Q: What does DFT-r2SCAN give for open-framework Si (Si24) (+1.6% uniaxial strain along [010], other dimensions held)?
A: The lowest zone-center optical phonon frequency (negative if imaginary) is 61.05 cm⁻¹.

Task: estimate the r2SCAN+rVV10 result for CdCl6Na2Sn in R3, #146.
Answer: E_form -1.62 eV atom⁻¹

Task: estimate the DFT-r2SCAN result for N6Ta3Zr in P2_1/m, #11.
Answer: unscreened plasma frequency 1.88 eV, RMS Fermi velocity 2.98 ×10⁵ m/s, ρ·λ 48.9 ×10⁻¹⁶ Ω m², minimum plasma energy ħω_p 1.28 eV, highest plasma frequency ωp in any direction 2.61 eV and resistivity–mean free path product along the best axis 25.4 ×10⁻¹⁶ Ω m²

When GeO2 (P42/mnm) is measured, the refractive index is 1.99 (tetragonal, in the basal plane) and the refractive index is 2.05 (tetragonal, argutite, at 589 nm, along c).
Task: estimate the r2SCAN shifted to the HSE06 gap result for rutile GeO2.
Answer: n⊥c (λ = 589 nm) 1.91 and c-axis refractive index at 589 nm 1.99

In the lab, Pd3V (I4/mmm) shows a shear modulus of 75.5 GPa (ultrasonic sound velocities at 10 MHz).
Task: estimate the DFT-r2SCAN result for L12 Pd3V.
Answer: modulus of rigidity 82 GPa and Young's modulus (Y) 214 GPa

Q: What does r2SCAN+rVV10 give for Pb2Se5 in P2_12_12, #18?
A: The modulus of rigidity is 14 GPa and the Young's modulus (Y) is 34 GPa.

Task: estimate the DFT-r2SCAN result for Hf4PtRh5 in C2/m, #12.
Answer: unscreened plasma frequency 3.01 eV, RMS Fermi velocity 4.27 ×10⁵ m/s, ρ·λ 24.1 ×10⁻¹⁶ Ω m², minimum plasma energy ħω_p 2.67 eV, highest plasma frequency ωp in any direction 3.37 eV and resistivity–mean free path product along the best axis 19.1 ×10⁻¹⁶ Ω m²

Q: What does DFT-HSE06 give for Nd-site Mg in B3NdO6 in C2/c, #15 (remark: further charges may be stable; 4f levels left out)?
A: The (0/-) CTL above the VBM is 0.86 eV and the (0/-) CTL below the CBM is 6.53 eV.

Task: estimate the DFT-r2SCAN result for In5RhTb in P4/mmm, #123.
Answer: abs. cross section per particle volume (small sphere in water, 400–700 nm) 14 μm²/μm³ and abs. cross section per particle volume (small sphere in water, 700–1350 nm) 5.0 μm²/μm³

Task: estimate the PET-OMat-S (machine-learned potential) result for Lu2TeS in R3m (remark: without LO-TO splitting).
Answer: maximum zone-center phonon frequency (no LO-TO splitting) 294 cm⁻¹

Q: What does DFT-PBEsol give for CsScS2 in P63/mmc?
A: The lowest zone-center optical phonon frequency (negative if imaginary) is 50.25 cm⁻¹, the direction-averaged optical dielectric constant is 6.154, the isotropically averaged refractive index n(λ → ∞) is 2.481 and the birefringence Δn (ne − no) is -0.220.

Q: What does r2SCAN+rVV10 give for Cl4RaSr in P4/mmm, #123?
A: The ⟨q_Bader⟩(Ra) is 1.65 e, the ⟨q_Bader⟩(Sr) is 1.67 e and the ⟨q_Bader⟩(Cl) is -0.83 e.

Q: What does DFT-r2SCAN give for Ag5Al5Y2 in Pmmm, #47?
A: The stiffness coefficient c44 is 56.2 GPa, the stiffness coefficient c55 is 57.2 GPa and the stiffness coefficient c66 is 56.7 GPa.

Task: estimate the r2SCAN with spin–orbit coupling result for Fe4IrTa in F-43m, #216.
Answer: orbital moment μL of Ta for spins parallel to the a axis -0.070 Bohr magnetons, orbital moment μL of Fe for spins parallel to the a axis 0.103 Bohr magnetons and orbital moment μL of Ir for spins parallel to the a axis 0.138 Bohr magnetons

Task: estimate the DFT-r2SCAN result for an AsBr6KLi2(10-10) slab in R-3, #148 (7.7 Å film).
Answer: E_vac − E_CBM 5.04 eV

Q: What does r2SCAN+rVV10 give for an YPd3 (111)/InGaO3 (0001) junction (remark: this method failed a lab check: work of separation)?
A: The work of separation is 1.99 J/m^2.

Q: What does r2SCAN+rVV10 give for CrHfTe4 in P2/m?
A: The layer exfoliation energy is 20.64 meV Å⁻².

Q: What does DFT-r2SCAN give for InMg4Sn3 in Pmmm, #47?
A: The Vzz at the In nucleus is -5.06 ×10²¹ V/m², the asymmetry parameter η of the In EFG tensor is 0.32, the absolute value of eQV_zz/h at the indium nucleus is 94.4 MHz and the position of the highest-frequency peak in the indium NQR spectrum is 15.6 MHz.

Q: What does DFT-r2SCAN give for Cs2LaO12U3 in R-3m, #166?
A: The ρλ along the worst axis is 98.3 ×10⁻¹⁶ Ω m² and the transport spin polarization Pt is -87 %.

Task: estimate the r2SCAN+rVV10 result for AgBa2Bi2 in C2/m, #12.
Answer: unscreened plasma frequency 0.79 eV, RMS Fermi velocity 4.20 ×10⁵ m/s, ρ·λ 358 ×10⁻¹⁶ Ω m², minimum plasma energy ħω_p 0.40 eV, highest plasma frequency ωp in any direction 1.05 eV and resistivity–mean free path product along the best axis 223 ×10⁻¹⁶ Ω m²

Task: estimate the r2SCAN shifted to the HSE06 gap result for FeHfKS3 in P2_1/m, #11.
Answer: computed blueshift of the absorption onset from the bandgap 0.61 eV, optical absorption edge at 10 μm⁻¹ (direct transitions only) 2.04 eV, direct-transition absorption coefficient α(589 nm) 15 per μm and limiting efficiency of a 0.5-micrometre-thick solar cell based on the direct absorption spectrum 22.6 %

Q: What does r2SCAN+U and HSE06 give for Al4CoO8Zn in F-43m, #216?
A: The highest polar LO phonon frequency is 834 cm⁻¹.

Task: estimate the r2SCAN+rVV10 result for glassy (HfO2)0.53(SrO)0.47 (remark: a learned potential made the glass).
Answer: dens. 6.84 g/cm3

Q: What does r2SCAN with HSE06 band edges give for Sr-site Nd in O2Sb2Se3Sr2 in C2/m, #12 (in the growth that favours it most) (remark: By its imaginary polar vibration the perfect crystal would distort at 0 K, and these numbers are for the undistorted form)?
A: The energy of defect formation with the Fermi level at the gap centre is 0.75 eV.

Q: What does r2SCAN+rVV10 give for GeNiSe3 in C2/m, #12 (at 600 K)?
A: The third-order force as a percentage of the second-order force for classical thermal displacements is 25, the 4ph percentage of the scattering rate of heat-carrying modes is 23 and the percentage of lattice thermal conductivity from wave-like tunnelling is 3.

Task: estimate the DFT-r2SCAN result for Mg2Ir5CuB2 in P4/mbm.
Answer: unscreened free-electron (Drude) plasma energy 4.97 eV, −ε1/ε2 at 633 nm 0.20, percentage of solar radiation absorbed by an opaque slab 41 %, luminous transmittance T_lum for a 10 nm thin film 32 % and mean imaginary part of the interband dielectric function from 800 to 2500 nm 28

Task: estimate the DFT-r2SCAN result for MgSe4Zn3 in P-43m, #215.
Answer: average linear thermal expansion coefficient at 1000 K 8.2 ×10⁻⁶ K⁻¹ and average linear thermal expansion coefficient at 1300 K 8.2 ×10⁻⁶ K⁻¹

Q: What does r2SCAN+rVV10 give for a NbAu2 (10-10)/Cu3Au (111) junction?
A: The work of separation is 3.76 J/m^2, the minimum interfacial distance is 2.63 Å and the work function of the film minus that of the substrate is -0.790 eV.

Task: estimate the strained cells' levels (r2SCAN, without spin-orbit coupling) result for RbPSe3 in P3121.
Answer: deformation potential E_def of the valence band 1.1 eV

Task: estimate the r2SCAN+rVV10 result for a GeSe (100)/Cu3AsS4 (010) junction.
Answer: work of separation 0.35 J/m^2, minimum interfacial distance 2.47 Å and interfacial dipole shift -0.24 eV

As measured, Cu2S (phase not stated) has a band gap of 1.2 eV (0 K).
Task: estimate the DFT-HSE06 result for Cu2S in Pn-3m, #224.
Answer: computed bandgap energy 2.65 eV

Q: What does DFT-r2SCAN give for Ni2P in Fm-3m, #225?
A: The density of states at the Fermi energy is 0.76 per eV per atom.